According to GGA-PBE, Ti2SiO6 (space group P42/mnm) has a density of 4.16 g/cm3, an energy above the lowest-energy combination of other phases of 130 meV per atom and a cohesive energy per atom of 6.60 eV atom⁻¹. At the GGA-PBEsol level, tetragonal AlBP2 (space group P-4m2) shows a density of 2.636 g/cm3, an average nearest-neighbour interatomic distance of 2.111 Å, a lattice parameter a of 3.471 Å, a lattice parameter c of 5.216 Å and an average nearest-neighbor distance at the 4-coordinate B site of 2.043 Å. According to r2SCAN+U, orthorhombic CrO3Sr2 (space group Imm2) has a calculated minimum vertical gap between the valence and conduction bands of 1.26 eV. According to SevenNet-l3i5 (machine-learned potential), tetragonal PtRhRu2 (space group I4/mmm) has a lowest optical phonon frequency at Γ (imaginary shown as negative) of 103.7 1/cm. At the r2SCAN+U level, monoclinic LiMnNi2O4 (space group C2/c) shows a formation enthalpy of -1.66 eV atom⁻¹. At the PET-OMat-S (machine-learned potential) level, ZrTe (space group P-6m2) shows a lowest optical phonon frequency at Γ (imaginary shown as negative) of 204.7 1/cm. When unstrained InP (zinc blende, F-43m) is measured, the highest zone-centre phonon is 302 cm⁻¹ (confocal micro-Raman). At the Vashishta (force field) level, zincblende indium phosphide (+1% strain applied along the [111] axis) (remark: without LO-TO splitting) shows a highest-frequency Γ mode without LO–TO splitting of 318 1/cm. When Na3NbO4 (monoclinic, C2/m) is measured, the density is 3.84 g/cm³. At the r²SCAN level, hexagonal sodium orthoniobate (space group P6_3mc) shows a density of 2.99 g/cm3 and a cohesive energy per atom of 5.01 eV atom⁻¹.